The first ionization energy is 12.97 eV for chlorine (Cl), 15.76 eV for argon (Ar), 4.34 eV for potassium (K), 6.11 eV for calcium (Ca), 6.56 eV for scandium (Sc) and 6.83 eV for titanium (Ti).